Experiment gives La1 Nb1 O4 (monoclinic fergusonite, C2/c) a band gap of 4.35 eV (powder, UV-vis diffuse reflectance).
Q: What does MGGAC give for La1 Nb1 O4 [I41/amd]?
A: The calculated band gap is 5.0 eV.

Task: estimate the r²SCAN+U+rVV10 shifted to the HSE06 gap result for Cl6 Ni1 Pt1 [P-31c].
Answer: refractive index at 589 nm (across c) 2.29 and refractive index at 589 nm (along c) 2.21

Task: estimate the r²SCAN+rVV10 result for In4GaBr5 [I4/m].
Answer: mean Bader basin volume (In) 31.5 Å³, mean Bader basin volume (Ga) 23.5 Å³ and mean Bader basin volume (Br) 37.4 Å³

Q: What does r²SCAN, harmonic give for Er1 Ni1 Si3 [Cmmm]?
A: The top of the phonon spectrum by r2SCAN is 485 cm⁻¹, the lowest phonon among the waves that double the cell (negative if imaginary) by r2SCAN is 53 cm⁻¹, the ratio of the lowest phonon gap's upper edge to its lower (1 if there is no gap) by r2SCAN is 1.03 and the harmonic heat capacity per volume at 298 K by r2SCAN is 2.27 MJ/(m³·K).

Task: estimate the r²SCAN with HSE06 band edges result for F on the O site in two-layer pseudowollastonite (CaSiO3) [C2/c] (8f site, fractional coordinates 0.23, 0.4, 0.39).
Answer: transition level above valence band (+1/-1) 4.97 eV and transition level below conduction band (+1/-1) 1.57 eV

Task: estimate the r²SCAN with spin–orbit coupling result for Ag2HgGeTe3Se [Cm] (remark: The undoped crystal's own electrons and holes change the coefficient by 10 μV/K or more up to 10¹⁸ per cm³ at 300 K, up to 10¹⁹ at 600 K and up to 10²⁰ at 900 K, and the second set's often at heavier doping and lower temperature too. Those values, of which some even have their sign reversed, hang on the gap, and on giving electrons and holes the same relaxation time. r2SCAN usually makes a gap too narrow. HSE06 gives these bands a gap of 0.38 eV).
Answer: undoped Seebeck coefficient (300 K) -72 μV/K, undoped Seebeck coefficient (600 K) -93 μV/K and undoped Seebeck coefficient (900 K) -94 μV/K

Q: What does r²SCAN+rVV10 with HSE06 band edges give for Cl on F's site in Sn3F8 [P21/c] (site 4e at 0.31 0.04 0.14) (remark: further charges may be stable)?
A: The emission width at 300 K (electron capture at charge +1) is 0.68 eV.

Task: estimate the r²SCAN result for Ag4 Al2 Ca3 [C2/m].
Answer: elastic constant (C11) 73.4 GPa, elastic constant (C12) 43.0 GPa, elastic constant (C13) 38.5 GPa, elastic constant (C22) 104 GPa, elastic constant (C23) 32.3 GPa and elastic constant (C33) 81.7 GPa

Q: What does HSE06 give for interstitial Mo in La6MoO12 [R-3]?
A: The transition level above valence band (+3/+2) is 2.59 eV and the transition level below conduction band (+3/+2) is 1.13 eV.

Q: What does r²SCAN+U+rVV10 give for Cl8 Cu2 Mn1 Pb1 [P-1]?
A: The formation energy is -1.0 eV/atom.

Q: What does r²SCAN with spin–orbit coupling give for holes in Be1 Se4 Zn3 [I-42m]?
A: The highest power factor over relaxation time (with a coefficient of at least 100 microvolt per K, 600 K) is 26 ×10¹⁰ W/(m K² s).

Task: estimate the r²SCAN result for Cr3 V5 [P4/mmm] (-1% [110] uniaxial strain).
Answer: lattice constant a 2.913 Å, lattice constant c 11.72 Å, density 6.854 g/cm³, mean distance to the nearest neighbour 2.475 Å, shortest distance from V to its first shell of neighbours 2.463 Å and longest distance from V to its first shell of neighbours 3.016 Å

Q: What does r²SCAN give for B1 Cu1 Hg2 S4 [I-4]?
A: The field gradient Vzz (Cu) is -1.31 ×10²¹ V/m², the field gradient's asymmetry (Cu) is 0.00, the quadrupole coupling size (Cu) is 6.95 MHz, the highest NQR line (Cu) is 3.47 MHz and the field gradient's asymmetry (B) is 0.00.

Task: estimate the r²SCAN result for Cm4Si3S12 [R3c].
Answer: sizes of spin moments (with spin-orbit coupling, Cm) 6.57 μB

Task: estimate the r²SCAN with spin–orbit coupling result for SrGaSbO [P63mc].
Answer: undoped carriers of each sign (600 K) 5e+14 per cm³ and undoped carriers of each sign (900 K) 4.9e+16 per cm³

Task: estimate the r²SCAN result for Ta4Nb7 [P-1].
Answer: volume 18 Å³/atom

Task: estimate the r²SCAN with spin–orbit coupling result for Bi1 S2 Tl1 [R-3m] (remark: The undoped crystal's own electrons and holes change the coefficient by 10 μV/K or more up to 10¹⁸ per cm³ at 300 K, up to 10¹⁹ at 600 K and up to 10¹⁹ at 900 K, and the second set's often at heavier doping and lower temperature too. Those values, of which some even have their sign reversed, hang on the gap, and on giving electrons and holes the same relaxation time. r2SCAN usually makes a gap too narrow. HSE06 gives these bands a gap of 0.27 eV).
Answer: undoped Seebeck coefficient with scattering by density of states (300 K) -43 μV/K, undoped Seebeck coefficient with scattering by density of states (600 K) -35 μV/K and undoped Seebeck coefficient with scattering by density of states (900 K) -35 μV/K

Task: estimate the r²SCAN+rVV10 result for La3YSe6 [R-3].
Answer: formation energy -2.2 eV/atom

Q: What does r²SCAN give for Pt7 Ru2 [P-31m]?
A: The density of states within about 0.2 eV of the Fermi level is 1.389 states/eV per atom.

Task: estimate the r²SCAN result for Br1 O4 Tb1 W1 [P-1].
Answer: elastic constant (C24) 0.4 GPa, elastic constant (C25) 0.3 GPa, elastic constant (C26) 4.9 GPa, elastic constant (C34) 4.0 GPa, elastic constant (C35) 4.8 GPa and elastic constant (C36) 0.4 GPa

Q: What does optB86b-vdW give for ordered Rb2K0.5Na0.5Bi [P-6m2]?
A: The formation energy is -0.4 eV/atom.

Task: estimate the r²SCAN with spin–orbit coupling result for C16H14N4O6 [C2/c].
Answer: valence spin splitting 0.00 meV, valence spin splitting coefficient α 0.00 eV Å, conduction spin splitting 0.00 meV and conduction spin splitting coefficient α 0.00 eV Å

Task: estimate the r²SCAN with HSE06 band edges result for interstitial H in Ag1 La1 O1 S1 [P4/nmm] (remark: The perfect crystal gains by a distortion that a defect or a carrier set off in another calculation, so it is probably unstable at 0 K, and these numbers are for the undistorted form).
Answer: transition level above valence band (+1/-1) 1.76 eV and transition level below conduction band (+1/-1) 0.61 eV

Task: estimate the r²SCAN result for O5 Sc1 Y1 Zr1 [Cmc21].
Answer: net magnetic moment 0.0 μB/atom